First-principles data

With r2SCAN+rVV10, we obtain for Cl6PtSr (space group C2/c) an energy of formation of -1.55 eV/atom. With DFT-r2SCAN, we obtain for V5Ga (space group Cmmm) a volume of 13.7 Å³/atom. With HSEsol, we obtain for a Ga atom occupying a Si lattice site (site 1 of 2) in C6Nb3Si2W (space group P3m1) (1-in-6 replacement) a density of states within about 0.4 eV of the Fermi level of 0.299 states/eV per atom. With HSE06 with spin–orbit coupling, we obtain for holes in InAl2Sb3 (space group Cc) a highest power factor over relaxation time (with a coefficient of at least 100 microvolt per K, 600 K) of 14 ×10¹⁰ W/(m K² s). Calculations on C18H18AuN6NaO2S6 (space group P-1) with r2SCAN+rVV10 shifted to the HSE06 gap yield a refractive index at long wavelengths of 2.03, an electronic permittivity of 4.11, a refractive index at 589 nm of 2.30, a birefringence at long wavelengths of 0.823, a birefringence at 589 nm of 1.345 and an onset of direct absorption at 1 per μm of 2.37 eV. With DFT-r2SCAN, we obtain for a Zn atom occupying a Ni lattice site in Ni4Si (space group I4/m) (dopant: Zn, 6.25%) a lattice constant c of 3.556 Å, a mean distance from the doped site to its 12 nearest neighbours of 2.491 Å and a change in volume per atom of 1.440 %. With MACE-MPA-0 (machine-learned potential), we obtain for AlNbPd2 (space group P4/mmm) a lowest optical phonon at the zone centre (negative if imaginary) of 102.9 cm⁻¹. With DFT-r2SCAN, we obtain for Co2Rh7 (space group P-31m) a field gradient Vzz (Co) of -0.50 ×10²¹ V/m², a field gradient's asymmetry (Co) of 0.00, a quadrupole coupling size (Co) of 5.11 MHz and a highest NQR line (Co) of 1.10 MHz. With HSE06 with spin–orbit coupling, we obtain for p-type transport in Mg6O8Ti (space group Fm-3m) a highest power factor over relaxation time (300 K) of 32 ×10¹⁰ W/(m K² s), a highest power factor over relaxation time (600 K) of 52 ×10¹⁰ W/(m K² s) and a highest power factor over relaxation time (900 K) of 58 ×10¹⁰ W/(m K² s). Calculations on H4HgSe (space group P-1) with r2SCAN+rVV10 yield a computed band gap of 0.00 eV. With r2SCAN, for the best-conducting or the mean polarisation, we obtain for As4CsFe4Na (space group P4/mmm) (remark: above a zero of ε1 at 0.75 eV that is too damped to count) an energy of the lowest plasmon for the best-conducting or the mean polarisation of 11.93 eV. With PET-MAD-S 1.6 (machine-learned potential), we obtain for LaNi2As2 (space group I4/mmm) (+0.75% biaxial strain in the (001) plane) a lowest optical phonon at the zone centre (negative if imaginary) of -34.53 cm⁻¹. Calculations on NiSb2Y5 (space group Pnma) with r2SCAN+rVV10 yield a field gradient Vzz (Ni) of -3.12 ×10²¹ V/m², a field gradient's asymmetry (Ni) of 0.73, a quadrupole coupling size (Ni) of 12.2 MHz, a highest NQR line (Ni) of 6.63 MHz, a field gradient Vzz (Sb) of -5.72 ×10²¹ V/m² and a field gradient's asymmetry (Sb) of 0.77. With DFT (LDA), we obtain for Mo2SeTe3 (space group Cm) a hole mass (harmonic mean over directions) of 1.439 m_e. Calculations on SSeTa (space group R3m) (R3m atomic arrangement with 25% mixed pairs) with rev-vdW-DF2 yield a density of states within about 0.4 eV of the Fermi level of 0.648 states/eV per atom and an energy relative to the R3m order with 15% unlike pairs of -7.300 meV/atom. Calculations on Ga6In8Mg (space group R-3) with DFT-r2SCAN yield a reflectance (450 nm) of 79 %, a reflectance (550 nm) of 80 %, a reflectance (633 nm) of 79 % and a reflectance (650 nm) of 79 %. With r2SCAN+U, we obtain for Co3La4NiO12 (space group P-1) a mean electron mass of 1.70 m_e. Calculations on AgHgS2Tl (space group C2/m) with r2SCAN+rVV10 yield a field gradient Vzz (Tl) of 4.93 ×10²¹ V/m², a field gradient's asymmetry (Tl) of 0.59, a field gradient Vzz (Ag) of 20.0 ×10²¹ V/m² and a field gradient's asymmetry (Ag) of 0.24. Calculations on GaInNi (space group F-43m) with DFT-r2SCAN yield a shear modulus of 37.8 GPa, a Young's modulus of 101 GPa, a Poisson ratio of 0.34, a density of 7.81 g/cm³, a hydrostatic bulk modulus of 104 GPa and a universal anisotropy index of 0.03. With DFT-HSE06, we obtain for F on O's site in amorphous SrTiO3 (mean over sites, Fermi level at the valence band's top, against F2 molecules and O2 molecules) (remark: this method failed its lab check; a learned potential made the glass) a formation energy (charge +1) of -3.69 eV and a formation energy (charge 0) of 0.27 eV. With r2SCAN+rVV10, we obtain for Se6Ta2Ti (space group C2/m) an interband ε2 (0.5 eV) of 16, an interband ε2 (0.75 eV) of 10, an interband ε2 (1 eV) of 11, an interband ε2 (1.25 eV) of 13, an interband ε2 (1.5 eV) of 12 and an interband ε2 (2 eV) of 4.9. With DFT-r2SCAN, we obtain for Mn2Fe4GeSi (space group P-4m2) a magnetisation of 1.86 T and a spin polarisation at Fermi level of -9 %. Calculations on AuNi5Pt4 (space group P4/mmm) with DFT-r2SCAN yield a colour CIELAB (L*) of 86, a colour CIELAB (a*) of 1, a colour CIELAB (b*) of 4 and a colour CIELAB (C*) of 4. With DFT-r2SCAN, we obtain for CsF4H2Tl (space group I422) a field gradient Vzz (Cs) of -3.57 ×10²¹ V/m², a field gradient's asymmetry (Cs) of 0.00, a quadrupole coupling size (Cs) of 0.296 MHz, a highest NQR line (Cs) of 0.063 MHz, a field gradient Vzz (Tl) of -2.34 ×10²¹ V/m² and a field gradient's asymmetry (Tl) of 0.00. With DFT-r2SCAN, we obtain for AgCaScSe3 (space group P21/m) an elastic constant (C44) of 29.6 GPa, an elastic constant (C55) of 20.4 GPa, an elastic constant (C66) of 35.5 GPa, an elastic constant (C15) of -13.5 GPa, an elastic constant (C25) of 2.7 GPa and an elastic constant (C35) of 12.1 GPa. With r2SCAN+rVV10, we obtain for ErS4Tl2Y (space group P2/m) an energy of formation of -1.74 eV/atom. With DFT-r2SCAN, we obtain for BiHf2InO8 (space group P2) a net moment of 0.00 μB/atom. With DFT-r2SCAN, we obtain for Cu4S8Si5 (112) (space group I-4m2) a work function of 5.22 eV. With r2SCAN+U, we obtain for F8Ni2Yb (space group C2) an electron mass (at 8° from a) of 24 m_e and an electron mass (along b) of 41 m_e. Calculations on BaF6Ni2 (space group P-31m) with r2SCAN+U yield an effective density of valence states at 300 K of 3e+20 per cm³, a distance to the next valence band of its spin of 0.07 eV and a distance to the valence top of the other spin of 0.18 eV. Calculations on O13Te6Zn (space group R-3) with DFT-r2SCAN yield a volume of 14.4 Å³/atom. In experiments on O13Te6Zn (R-3), the volume is 14.03 Å³/atom (86 K, diffraction). Calculations on MnHf4(PO4)6 (space group R-3) with r2SCAN+U shifted to the HSE06 gap yield a refractive index at long wavelengths of 1.66, an electronic permittivity of 2.75, a refractive index at 589 nm of 1.67, a birefringence at long wavelengths of 0.009, a birefringence at 589 nm of 0.009 and a Abbe number of 58.